{"formula": "Sr3MgPd8", "sg": "No. 160", "xc": "r2SCAN", "volume-specific absorption cross-section σ_abs/V of a small sphere in H₂O (400–700 nm) [μm²/μm³]": 22, "volume-specific absorption cross-section σ_abs/V of a small sphere in H₂O (700–1350 nm) [μm²/μm³]": 5.1}
{"formula": "ordered SiTe0.5S1.5", "sg": "No. 5", "xc": "r²SCAN+rVV10", "density [g/cm³]": 3.11, "E_hull (compound itself excluded from the hull) [meV/atom]": 40, "cohesive energy per atom [eV/atom]": 4.11}
{"formula": "Ge3SbSe6", "sg": "No. 11", "xc": "r²SCAN+rVV10", "C11 [GPa]": 38.8, "C12 [GPa]": 20.8, "C13 [GPa]": 16.2, "C22 [GPa]": 97.7, "C23 [GPa]": 16.0, "C33 [GPa]": 21.0}
{"formula": "TlAgMnI4", "sg": "I-4", "xc": "HSE06", "calculated E_gap [eV]": 3.58}
{"formula": "ordered Ga0.25Al0.75N", "sg": "No. 115", "case": "biaxial ε∥ = +2%, (100) plane", "experimental value": "Ga0.25Al0.75N (alloy, wurtzite, P63mc): band gap 5.25 eV (film, 300 K, deep-UV photoluminescence)", "xc": "ωB97X", "calculated E_gap [eV]": 9.45}
{"formula": "trilithium tantalate (Li3TaO4)", "sg": "No. 139", "xc": "r2SCAN", "splitting of the top two valence bands [eV]": 0.00}
{"formula": "Cr2Rh5Ir", "sg": "No. 38", "xc": "r2SCAN", "E_f [eV/atom]": -0.14}
{"formula": "a-IGO (In:Ga = 79:21)", "xc": "r²SCAN+rVV10", "remark": "a learned potential made the glass", "density [g/cm³]": 6.68}